DFT results

MS1 run on NiCu4 in P42/m, at 8 GPa finished: theoretical band gap = 0.00 eV [experimental value: Cu0.8Ni0.2 (alloy) at ambient pressure: band gap = 0 eV (metallic, no gap)]
DFT (r2SCAN) run on orthorhombic Ta5Ga2As in Fmmm finished: mean Bader basin volume (Ta) = 16.1 Å³, mean Bader basin volume (Ga) = 16.3 Å³, mean Bader basin volume (As) = 18.9 Å³
PET-OMat-S+D3(BJ) (machine-learned potential) run on monoclinic BiSeI in P21/m finished: volume = 34.6 Å³ per atom [experimental value: BiSeI (Pnma): volume = 32.34 Å³/atom (293 K, diffraction)]
r2SCAN+U run on orthorhombic VO(SO4) finished: rms displacement at 298 K (O, a) = 0.101 Å, rms displacement at 298 K (O, b) = 0.113 Å, rms displacement at 298 K (O, c) = 0.094 Å